crystal; space group; case; functional; volume [Å³ per atom]; lab value
LiLuP2S6; C2/c; -; r²SCAN+rVV10; 22.4; -
Sr2MnHfO6; I4/m; -; DFT (r2SCAN); 12.2; -
ilmenite-type calcium metaplumbate; -; -; hybrid DFT (HSE06); 14.4; -
InGa2Al3N6; P3m1; -; r²SCAN+SOC; 11.5; -
C20H16Br2; P-1; -; r²SCAN+rVV10; 10.2; volume 10.60 Å³/atom (133 K, diffraction)
Ca2Ag9Zn3; C222; -; DFT (r2SCAN); 18.6; -
Hf3SSe3Te2; Cm; -1.6% biaxial strain in the (100) plane; r²SCAN+D3(BJ); 26.3; -
SrIrAs2; Cmcm; -; DFT (r2SCAN); 21.4; -
PdIn; Pm-3m; -; optB88-vdW; 18.3; -
D019 Ti3Sn; -; under uniaxial strain of -0.75% in the [0001] direction; DFT (r2SCAN); 17.8; -
KBaSbO4; P4/nmm; -; r²SCAN+rVV10; 15.7; -
IrIn2Ga; I4_1/amd; -; DFT (r2SCAN); 30.0; -
Heusler Pd2TiIn; -; -; r²SCANh; 16.3; -
C54 titanium disilicide; Fddd; -; DFT (r2SCAN); 14.0; volume 14.14 Å³/atom (diffraction)
VNbO4; Cmm2; -; PET-OMat-S (machine-learned potential); 11.7; -
Mg3HfPt12; P4/mmm; -; DFT (r2SCAN); 15.4; -